Calculated properties

[PBEsol, Reuss's bound at 300 K, on the crystal relaxed again in that] mcconnellite (cuprous chromite): bulk modulus = 136 GPa [lab value: bulk modulus 156 GPa (3-layer polytype, powder, synchrotron XRD in diamond anvil cell)]
[r2SCAN+rVV10] Kurrol's salt (sodium metaphosphate) (P2_1/c, #14): bulk modulus = 44 GPa
[r2SCAN+rVV10] Hg2CdSe2S (Imm2): bulk modulus = 56 GPa
[DFT-r2SCAN] TiCoZnAl (F-43m, #216): bulk modulus = 139 GPa
[DFT-r2SCAN] ordered SrSe0.25S0.75 (C2/m, #12): bulk modulus = 50 GPa
[DFT-r2SCAN] Ba2SiSb4 (Cm, #8): bulk modulus = 38 GPa
[DFT-r2SCAN] Y3GaO6 (Cmc2_1, #36): bulk modulus = 150 GPa
[DFT-r2SCAN] Ca4Pt2Cu (R-3m, #166): bulk modulus = 54 GPa
[DFT-PBEsol] CdHg2STe2 (P3m1, #156): bulk modulus = 46 GPa
[DFT-r2SCAN] wurtzite-stannite Cu2CdGeS4 (Pmn21): bulk modulus = 76 GPa
[r2SCAN+D4] orthorhombic silicon diarsenide: bulk modulus = 25 GPa
[DFT-r2SCAN] orthorhombic YMnO3 (Pnma): bulk modulus = 172 GPa
[HISS] Rb3LuBr6 (R-3, #148): bulk modulus = 12 GPa
[PET-OMAD-S (machine-learned potential)] InAlBP3 (Pmn2_1, #31): bulk modulus = 89 GPa
[DFT-r2SCAN] BiAl(BO3)2 (R-3, #148): bulk modulus = 172 GPa
[DFT-r2SCAN] Mg2Ag2Au (C2/m, #12): bulk modulus = 85 GPa
[MACE-MPA-0 (machine-learned potential)] RbNa2AgO2 (I4/mmm, #139): bulk modulus = 33 GPa
[DFT-PBEsol] Ag8Ge (I4/mmm, #139): bulk modulus = 114 GPa
[MACE-MPA-0 (machine-learned potential)] Ti3Ru4Ta (Pmmm, #47): bulk modulus = 229 GPa
[DFT-r2SCAN] Zn2GeSiAs4 (I-42m, #121): bulk modulus = 73 GPa
[DFT-PBEsol] SrCdZn2Si2 (P-3m1): bulk modulus = 61 GPa
[BEEF-vdW] LiVSe3 (Cm): bulk modulus = 10 GPa
[DFT-r2SCAN] beta-divanadium nitride (P-31m, #162): bulk modulus = 287 GPa
[r2SCAN+rVV10] VSbSe3 (Pnma, #62): bulk modulus = 35 GPa